1. Mn$_{3}$Sn (P6$_{3}$/mmc): RPBE site-resolved spin magnetic moment of Mn 3.26 μ_B; vs lab value: ordered moment 3 μB (hexagonal, AB-stacked breathing kagome, for Mn, neutron diffraction)
2. Ba$_{5}$Eu (Cmmm): r²SCAN Ba 5d partial density of states at the Fermi level per eV per Ba atom 0.65, Eu 5d partial density of states at the Fermi level per eV per Eu atom 0.61, Eu 4f partial density of states at the Fermi level per eV per Eu atom 0.057
3. Hf2CrAl3 (P63/mmc): r²SCAN mean Hf Bader volume 17.3 Å³, mean Cr Bader volume 17.9 Å³, mean Al Bader volume 16.8 Å³
4. CoCrB$_{2}$O$_{6}$ (C2/c): r2SCAN+U maximum on-site magnetic moment 2.41 μ_B, magnetisation μ$_{0M}$ 0.00 T, energy change from FM to the most stable non-FM ordering -3 meV per magnetic atom
5. IrAgCuAl (F-43m): r²SCAN volume per atom 14.0 Å^3/atom
6. joegoldsteinite (MnCr$_{2}$S$_{4}$), at 600 K: r²SCAN cutoff frequency for 50% of the phonon heat transport in 100 nm grains 79 cm-1, cutoff frequency for 90% of the phonon heat transport in 100 nm grains 193 cm-1
7. Y$_{3}$PdZn$_{3}$Si$_{2}$ (P-62m): r²SCAN unscreened plasma energy of the conduction electrons 2.83 eV, lowest unscreened intraband plasma energy over electric-field directions 2.60 eV, energy of the lowest-lying plasmon 14.25 eV, solar absorptance of an opaque sample 50 %, visible transmittance T$_{vis}$ at a film thickness of 10 nm 25 %, energy width ΔE of the hyperbolic window 0.00 eV
8. VF2 (P42/mnm), at 300 K: r2SCAN+U phonon thermal conductivity 14 W/(m K), phonon thermal conductivity of the isotopically pure crystal 14 W/(m K), lattice contribution to the thermal conductivity with 100 nm grains 10 W/(m K), lattice thermal diffusivity α$_{L}$ 5.0 mm²/s, volumetric heat capacity at constant volume 2.77 MJ/(m³ K), heat-capacity-weighted anharmonic linewidth (% of frequency) 1.5